Computed values

Task: estimate the optB86b-vdW result for Sn₃Br₂I₄ [P-3m1, No. 164].
Answer: computed largest spacing between adjacent energy levels near the Fermi level 1.609 eV and computed E_gap (HOMO-LUMO) 1.609 eV

Q: What does GGA-PBEsol give for Hf_Sb in Rb₃SbF₆ [R3, No. 146] (1 out of 4) (remark: doubtful: the moment doesn't fit the electron count, so bands are partly filled on this k-mesh)?
A: The computed largest spacing between adjacent energy levels near the Fermi level is 4.191 eV and the computed E_gap (HOMO-LUMO) is 0.000 eV.

Q: What does HSEsol+SOC give for Al_In (site 2 of 2) in In₃GaAs₄ [Pmm2, No. 25] (1 out of 12)?
A: The computed largest spacing between adjacent energy levels near the Fermi level is 0.590 eV and the computed E_gap (HOMO-LUMO) is 0.590 eV.
In experiments on undoped In0.75Ga0.25As (alloy, F-43m), the band gap is 0.57 eV (12 K, band-to-band photoluminescence peak).

Task: estimate the DD-RSH-CAM result for Ga₃AlSe₃S [P3m1, No. 156].
Answer: computed largest spacing between adjacent energy levels near the Fermi level 2.178 eV and computed E_gap (HOMO-LUMO) 2.178 eV

Q: What does r²SCAN give for neutral V_N (next to 3 In, 2 Sc and 1 Y) in YSc₄In₃N₈ [P2/m, No. 10] (calculated in a cell of 32 atoms)?
A: The computed largest spacing between adjacent energy levels near the Fermi level is 0.924 eV and the computed E_gap (HOMO-LUMO) is 0.000 eV.

Task: estimate the r²SCAN result for P_Al in beta-Al₂TiO₅ [Cmcm, No. 63] (1 out of 12).
Answer: computed largest spacing between adjacent energy levels near the Fermi level 1.920 eV and computed E_gap (HOMO-LUMO) 1.580 eV

Q: What does B3PW91 give for a copper atom occupying a boron lattice site in low-pressure Mg<sub>3</sub>BN<sub>3</sub> (1 of 6 replaced)?
A: The computed largest spacing between adjacent energy levels near the Fermi level is 1.909 eV, the total spin magnetic moment of the cell is 2 μB and the maximum site-projected spin moment is 0.444 μB.

Q: What does HSE give for triclinic CuWO4 [P-1] (remark: not the ground state)?
A: The computed largest spacing between adjacent energy levels near the Fermi level is 2.928 eV, the computed E_gap (HOMO-LUMO) is 2.928 eV and the maximum site-projected spin moment is 0.781 μB.
When it is measured, the band gap is 2.3 eV and the ordered moment is 0.67 μB (triclinic cuproscheelite, for Cu).

Task: estimate the HSE result for BaZrO₃ [I4/mcm, No. 140].
Answer: computed largest spacing between adjacent energy levels near the Fermi level 4.701 eV and computed E_gap (HOMO-LUMO) 4.701 eV
In experiments on BaZrO3 (cubic perovskite, Pm-3m), the band gap is 5.3 eV.

Q: What does DD-r²SCANH give for BiAs₂S₄ [P1, No. 1]?
A: The computed largest spacing between adjacent energy levels near the Fermi level is 2.103 eV and the computed E_gap (HOMO-LUMO) is 2.103 eV.

Task: estimate the DD-RSH-CAM result for Mn_Te (site 3 of 3) in α-As₂Te₃ [C2/m, No. 12] (1 out of 18) (remark: doubtful).
Answer: computed largest spacing between adjacent energy levels near the Fermi level 0.362 eV
Measurements on undoped As2Te3 (C2/m) find a band gap of 1.0 eV (298 K).

Task: estimate the GGA-PBEsol result for I_S in zinc-blende CdS (doped with 12.5% iodine).
Answer: computed largest spacing between adjacent energy levels near the Fermi level 0.869 eV and computed E_gap (HOMO-LUMO) 0.000 eV
As measured, undoped CdS (sphalerite, F-43m) has a band gap of 2.42 eV (298 K).

Task: estimate the HSE result for BeCdSe₂ [I-42d, No. 122].
Answer: computed largest spacing between adjacent energy levels near the Fermi level 2.778 eV and computed E_gap (HOMO-LUMO) 2.778 eV

Q: What does r²SCAN give for a neutral N vacancy (site 3 of 4) in ScAlN2 [P2/m] (24-atom cell)?
A: The computed largest spacing between adjacent energy levels near the Fermi level is 0.478 eV and the computed E_gap (HOMO-LUMO) is 0.000 eV.

Task: estimate the BEEF-vdW result for Tl_In in weberite-type MgAg₂InF₇ (1 out of 4).
Answer: computed largest spacing between adjacent energy levels near the Fermi level 1.312 eV and computed E_gap (HOMO-LUMO) 1.312 eV

Q: What does DSH give for K₂PdSe₂ [Immm, No. 71]?
A: The computed largest spacing between adjacent energy levels near the Fermi level is 2.191 eV and the computed E_gap (HOMO-LUMO) is 2.191 eV.

Q: What does DD-RSH-CAM give for Cd_Y in scheelite-type YVO₄ [I4₁/a, No. 88] (1 out of 4)?
A: The computed largest spacing between adjacent energy levels near the Fermi level is 3.658 eV, the computed E_gap (HOMO-LUMO) is 1.178 eV, the total spin magnetic moment of the cell is 1 μB and the maximum site-projected spin moment is 0.413 μB.
In experiments on undoped YVO4 (I41/amd), the band gap is 3.5 eV.

Task: estimate the HSE result for Ni substituting for Cu in Ba2Cu2SSe2 [C2/m] (1 in 8).
Answer: computed largest spacing between adjacent energy levels near the Fermi level 1.677 eV, computed E_gap (HOMO-LUMO) 1.677 eV, total spin magnetic moment of the cell 1 μB and maximum site-projected spin moment 0.944 μB

Q: What does HSE give for Cs2CdSnCl6 [Fm-3m]?
A: The computed largest spacing between adjacent energy levels near the Fermi level is 2.645 eV and the computed E_gap (HOMO-LUMO) is 2.645 eV.

Task: estimate the HSE result for neutral V_N (next to 3 Sc and 3 Y) in Y₂Sc₅InN₈ [C2/m, No. 12] (calculated in a cell of 32 atoms).
Answer: computed largest spacing between adjacent energy levels near the Fermi level 1.057 eV and computed E_gap (HOMO-LUMO) 0.000 eV

Task: estimate the SCAN+rVV10 result for Zn₄SSe₂Te [I-4, No. 82].
Answer: computed largest spacing between adjacent energy levels near the Fermi level 1.667 eV and computed E_gap (HOMO-LUMO) 1.667 eV

Q: What does HSE give for Mo2SeTe3 [P1]?
A: The computed largest spacing between adjacent energy levels near the Fermi level is 1.176 eV and the computed E_gap (HOMO-LUMO) is 1.176 eV.

Q: What does HSE give for Co_Li in CsLiHgSe₂ [I-4m2, No. 119] (1 out of 5) (remark: doubtful: the moment doesn't fit the electron count, so bands are partly filled on this k-mesh)?
A: The computed largest spacing between adjacent energy levels near the Fermi level is 1.462 eV, the computed E_gap (HOMO-LUMO) is 0.000 eV, the total spin magnetic moment of the cell is 2.5 μB and the maximum site-projected spin moment is 2.592 μB.

Q: What does HSE give for Ta_Sn in SnS₂ [I4₁/amd, No. 141] (1 out of 8)?
A: The computed largest spacing between adjacent energy levels near the Fermi level is 1.057 eV and the computed E_gap (HOMO-LUMO) is 0.000 eV.
Experiment gives undoped SnS2 (2H polytype, hexagonal layered, P-3m1) a band gap of 2.25 eV (single crystal, 300 K, FTIR optical absorption).